What is the ionization energy of Bi? It is 7.29 eV.

Tables give the ionization energy of Cf as 6.28 eV.

The measured ionization energy of Kr is 14.00 eV.

The measured ionization energy of H is 13.60 eV.

Ni's ionization energy is 7.64 eV.

Ra has an ionization energy of 5.28 eV.